DFT results

r²SCAN+rVV10 predicts that RbSbSe2 (space group P-1) has a mass per unit volume of 4.66 g/cm³, an energy above the convex hull of competing phases of -23 meV per atom and an E_coh of 3.08 eV atom⁻¹. r²SCAN+rVV10 gives Ca1 Sb2 Zn1 (space group I4/mmm) a solar absorptivity of a planar surface of 50 % and a −ε1/ε2 at 300 nm of 0.34. DFT (PBEsol) predicts that Nb1 W4 (space group R3̄m) has an in-plane ρ0 × λ (⊥ c) of 9.198 10⁻¹⁶ Ω m², a (ρλ)_c of 8.344 10⁻¹⁶ Ω m², a Voigt-Reuss-Hill Poisson ratio ν_VRH of 0.300, a polycrystalline longitudinal sound velocity of 5.255 km/s, a shear sound speed (polycrystalline) of 2.810 km/s and a θD from elastic constants of 370.9 K. DFT (r2SCAN) gives Cs1 F6 K1 Tl2 (space group Fm3̄m) a bulk modulus of 51 GPa. PBE bands corrected to HSE06 with PBE electron-phonon scattering, in energy-diffusion and device equations gives a 10 µm thick 3C-C layer with a doping concentration of 2 × 10¹⁵ cm⁻³ a breakdown voltage of 2140 V and a peak electric field at breakdown of 2.45 MV/cm. DFT-LDA gives Bi1 Ca1 N1 Sr2 (space group P4/mmm) a cell volume per atom of 25.2 Å^3/atom. DFT (PBE) gives a Ga_Sn center in Pb1 S1 Se1 Sn1 (space group R3m) (1 in 7) a computed energy gap between occupied and unoccupied states of 0.000 eV. DFT (r2SCAN) predicts that Li1 Pt2 Zr1 (space group Fm3̄m) has a current spin polarization (I_maj − I_min)/(I_maj + I_min) of 0.0 %. DFT (r2SCAN) predicts that Al1 Ru1 Ti2 (space group P4/mmm) (on the lattice of Ti2RuCu) has a room-temperature resistivity of 41.3 uOhm cm. r²SCANh gives Cs2 H6 In1 Li1 (space group P3̄m1) a cell volume per atom of 17.9 Å^3/atom. HSE (33% exact exchange) predicts that a crystal of SnS grown at anion share 0.9 and a temperature of 400 °C, with sodium doping of 10^20.15 per cm³ has an acceptor transition level relative to the VBM of 0.00140 eV. G0W0 with the Wannier-Mott model (from r²SCAN) gives Ba1 Cd1 S2 (space group Pnma) a lowest direct excitonic transition energy from G₀W₀ and the Bethe–Salpeter equation of 2.91 eV. linear response in PBEsol predicts that Si1 Sn3 Y4 (space group Amm2) has a total EPC strength of 0.28. DFT (r2SCAN) gives gold (space group I4/mmm) a cell volume per atom of 17.5 Å^3/atom. Experiment gives Au (Fm-3m) a volume of 16.88 Å³/atom (293 K, diffraction). VASP (PBEsol, Makov-Payne) gives Si-doped AlGaN (80% Al, [Si] = 10^19.5 cm⁻³) grown at 900 °C with Δμ(N) = −1 eV (remark: the most electrons that any dose of the donor gives) a log₁₀(doping limit/cm⁻³) of 18.89. DFT (r2SCAN) gives Be3 Se4 Zn1 (space group P4̄3m) a r2SCAN-calculated ε_inf of 5.78.